- Ga2Ca (space group P63/mmc): r2SCAN E_hull 0.0 meV atom⁻¹, crystal binding energy relative to isolated atoms 3.19 eV atom⁻¹, D(EF) 0.09 per eV per atom, unenhanced Sommerfeld coefficient γ 0.66 mJ/(mol K²), crystallographic density Dx 4.74 g/cm3
- BaMoO4 (space group P21/m): r2SCAN lowest q = 0 optical phonon frequency ν_opt (minus sign if imaginary) 48.09 cm-1, linear CTE α_avg (300 K) 15.05 10⁻⁶/K, Grüneisen constant γ at 300 K 0.746, constant-pressure heat capacity at 300 K 117.30 J/(mol K), S_298.15 157.92 J/(mol K); vs observed: BaMoO4 (I41/a): linear thermal expansion coefficient = 8.53 10⁻⁶/K (powder, 298 to 1273 K, high-temperature X-ray diffraction), heat capacity = 114.7 J/(mol K) (298 K), standard entropy = 152.6 J/(mol K) (298.15 K, authors' earlier low-temperature heat capacity)
- Pt3FeV2Ti6N3 (space group C2/m): PBEsol+DMFT electronic heat capacity coefficient 67.33 mJ/(mol K²)
- CrMnZnS4 (space group Imma): r2SCAN E_hull 26 meV atom⁻¹, crystal binding energy relative to isolated atoms 3.84 eV atom⁻¹, D(EF) 0.27 per eV per atom, unenhanced Sommerfeld coefficient γ 4.48 mJ/(mol K²), crystallographic density Dx 3.93 g/cm3
- Ga2NiPtCa (space group I-4m2): PBEsol+DMFT electronic heat capacity coefficient 7.495 mJ/(mol K²)
- Rh4Cr (space group I4/m): PBEsol+DMFT electronic heat capacity coefficient 32.360 mJ/(mol K²)
- AgLaSrTe2Se (space group Cmcm): r2SCAN+rVV10 vibrational entropy at 50 K 48.6 J/(mol K), vibrational entropy at 100 K 121.2 J/(mol K), vibrational entropy at 200 K 214.8 J/(mol K), vibrational entropy at 298 K 272.4 J/(mol K), vibrational entropy at 600 K 376.2 J/(mol K), vibrational entropy at 1000 K 452.4 J/(mol K)
- GaInMg5 (space group P4/mmm): r2SCAN E_hull 49 meV atom⁻¹, crystal binding energy relative to isolated atoms 2.05 eV atom⁻¹, D(EF) 0.30 per eV per atom, unenhanced Sommerfeld coefficient γ 4.97 mJ/(mol K²), crystallographic density Dx 3.24 g/cm3
- Zn12Cu6Fe (space group R-3): r2SCAN E_hull 50 meV atom⁻¹, crystal binding energy relative to isolated atoms 2.46 eV atom⁻¹, D(EF) 0.27 per eV per atom, unenhanced Sommerfeld coefficient γ 12.3 mJ/(mol K²), crystallographic density Dx 8.09 g/cm3
- ordered Mo0.5W0.5Ge2 (space group Cmmm): PBEsol+DMFT electronic heat capacity coefficient 1.575 mJ/(mol K²)
- AcN2 (space group C2/c): r2SCAN E_hull 0.0 meV atom⁻¹, crystal binding energy relative to isolated atoms 5.30 eV atom⁻¹, D(EF) 0.55 per eV per atom, unenhanced Sommerfeld coefficient γ 3.87 mJ/(mol K²), crystallographic density Dx 8.76 g/cm3, DFT+SOC formation energy -0.927 eV atom⁻¹
- stoichiometric CuSn: r2SCAN volume change on formation from the elements -4.72 %, ΔHf -10.00 kJ/mol, energy relative to competing phases -3.20 kJ/mol, modulus of elasticity in tension 108.300 GPa, bulk modulus 89.5 GPa, shear modulus (μ) 41.7 GPa
- AlAu2Ti5 (space group I4/mmm): r2SCAN E_hull 78 meV atom⁻¹, crystal binding energy relative to isolated atoms 4.61 eV atom⁻¹, D(EF) 0.49 per eV per atom, unenhanced Sommerfeld coefficient γ 9.28 mJ/(mol K²), crystallographic density Dx 8.17 g/cm3, DFT+SOC formation energy -0.392 eV atom⁻¹
- α-aluminium fluoride (AlF3): r2SCAN, harmonic, at constant volume CV(298 K) from r2SCAN harmonic phonons 73.6 J/(mol K); vs observed: heat capacity = 75.1 J/(mol K) (298 K)
- Al2BiSe4 (space group P4/nnc): r2SCAN+rVV10 vibrational entropy at 50 K 37.8 J/(mol K), vibrational entropy at 100 K 96.6 J/(mol K), vibrational entropy at 200 K 185.5 J/(mol K), vibrational entropy at 298 K 247.1 J/(mol K), vibrational entropy at 600 K 364.0 J/(mol K), vibrational entropy at 1000 K 452.2 J/(mol K)
- Rh4Ru (space group R-3m): r2SCAN E_hull 18 meV atom⁻¹, crystal binding energy relative to isolated atoms 5.60 eV atom⁻¹, D(EF) 1.16 per eV per atom, unenhanced Sommerfeld coefficient γ 13.75 mJ/(mol K²), crystallographic density Dx 12.45 g/cm3; vs observed: Rh0.8Ru0.2 (alloy, Fm-3m): Sommerfeld coefficient = 4.59 mJ/(mol K²) (low-temperature specific heat)
- Ag3Sn with 6 of 18 Ag atoms replaced by Zn and 3 of 6 Sn atoms by Al: r2SCAN volume change on formation from the elements -2.59 %, ΔHf 0.0120 eV/atom, energy relative to competing phases 0.036 eV/atom
- Al2Ga5La5 (space group C2/m): r2SCAN E_hull 84 meV atom⁻¹, crystal binding energy relative to isolated atoms 4.03 eV atom⁻¹, D(EF) 0.58 per eV per atom, unenhanced Sommerfeld coefficient γ 16.3 mJ/(mol K²), crystallographic density Dx 5.81 g/cm3
- ordered Mg0.5Zn0.5Ga2 (space group Pmmm): r2SCAN E_hull 112 meV atom⁻¹, crystal binding energy relative to isolated atoms 2.39 eV atom⁻¹, D(EF) 0.34 per eV per atom, unenhanced Sommerfeld coefficient γ 2.43 mJ/(mol K²), crystallographic density Dx 5.84 g/cm3
- D019 SnTi3 (space group P63/mmc): PBEsol+DMFT electronic heat capacity coefficient 15.032 mJ/(mol K²)
- Ni2CoFe5 (space group I4/mmm), -1% (001) biaxial strain: PBEsol+DMFT electronic heat capacity coefficient 154.64 mJ/(mol K²)
- ordered Hf0.5Zr0.5Si (space group P21/m): r2SCAN E_hull 2 meV atom⁻¹, crystal binding energy relative to isolated atoms 6.26 eV atom⁻¹, D(EF) 0.21 per eV per atom, unenhanced Sommerfeld coefficient γ 0.98 mJ/(mol K²), crystallographic density Dx 7.82 g/cm3, DFT+SOC formation energy -0.918 eV atom⁻¹
- NbHf3O (space group R-3m): PBEsol+DMFT electronic heat capacity coefficient 6.480 mJ/(mol K²)
- Al2CuRh2FeTi2 (space group P-4m2): r2SCAN E_hull 12 meV atom⁻¹, crystal binding energy relative to isolated atoms 5.20 eV atom⁻¹, D(EF) 0.47 per eV per atom, unenhanced Sommerfeld coefficient γ 8.88 mJ/(mol K²), crystallographic density Dx 7.26 g/cm3